Simulation summary

CdZnTe2 (space group R3m, no. 160) was studied in r2SCAN, where its unit-cell edge length a equals 4.470 angstrom, its lattice constant c equals 22.08 angstrom, its density equals 5.647 g/cm^3, its average nearest-neighbor distance ⟨dNN⟩ equals 2.697 angstrom, its shortest Te nearest-neighbour distance equals 2.642 angstrom and its maximum first-shell Te–neighbour separation r_max equals 2.826 angstrom. Within PBEsol, Ga2Al4N3As3 (space group P3m1, no. 156) (+0.8% strain applied along the [1-100] axis) is found to have a unit-cell edge length a of 3.563 angstrom, a lattice constant c of 17.82 angstrom, a density of 4.383 g/cm^3, an average nearest-neighbor distance ⟨dNN⟩ of 2.081 angstrom, a shortest As nearest-neighbour distance of 2.327 angstrom and a maximum first-shell As–neighbour separation r_max of 2.467 angstrom. Within AM05, Ba3Ho2P4S16 (space group Pbcn, no. 60) is found to have a unit-cell edge length a of 19.122 angstrom, a b lattice parameter of 10.291 angstrom and a lattice constant c of 12.588 angstrom. Experiment gives Ba3Ho2P4S16 (Pbcn) a = 19.088, b = 10.248, c = 12.565 Å (293 K, diffraction, on the paper's own axes). Within r2SCAN, Zr2TiV6Mn3 (space group Immm) (+1% uniaxial strain along [001]) is found to have a unit-cell edge length a of 4.247 angstrom, a b lattice parameter of 8.845 angstrom, a lattice constant c of 9.097 angstrom, a density of 6.811 g/cm^3, an average nearest-neighbor distance ⟨dNN⟩ of 2.531 angstrom and a shortest V nearest-neighbour distance of 2.449 angstrom. Within r2SCAN, Lu2RhCuGe4 (space group Amm2, no. 38) is found to have a unit-cell edge length a of 4.266 angstrom, a b lattice parameter of 3.958 angstrom, a lattice constant c of 17.17 angstrom, a density of 9.242 g/cm^3, an average nearest-neighbor distance ⟨dNN⟩ of 2.535 angstrom and a shortest Lu nearest-neighbour distance of 3.010 angstrom. Within rVV10, MnCo2Se6 (space group C2/m, no. 12) is found to have a unit-cell edge length a of 12.41 angstrom, a b lattice parameter of 3.544 angstrom, a lattice constant c of 8.168 angstrom, a density of 6.124 g/cm^3, an average nearest-neighbor distance ⟨dNN⟩ of 2.415 angstrom and an angle β between the conventional lattice vectors a and c of 102.5 deg. CaC2-type barium peroxide (-0.75% strain applied along the [001] axis) was studied in r2SCAN, where its unit-cell edge length a equals 3.815 angstrom, its density equals 5.676 g/cm^3, its maximum first-shell Ba–neighbour separation r_max equals 2.797 angstrom and its average Poisson strain equals 0.128 %. Experiment gives unstrained BaO2 (C11, I4/mmm) a = 3.806, c = 6.841 Å. Experiment gives unstrained BaO2 (tetragonal, I4/mmm) a density of 5.43 g/cm³. Heusler ZrPd2Al was studied in r2SCAN, where its unit-cell edge length a equals 6.423 angstrom, its density equals 8.299 g/cm^3, its average nearest-neighbor distance ⟨dNN⟩ equals 2.781 angstrom, its shortest Pd nearest-neighbour distance equals 2.781 angstrom and its maximum first-shell Pd–neighbour separation r_max equals 2.781 angstrom. In experiments on it, a = 6.394 Å (polycrystal, powder X-ray diffraction).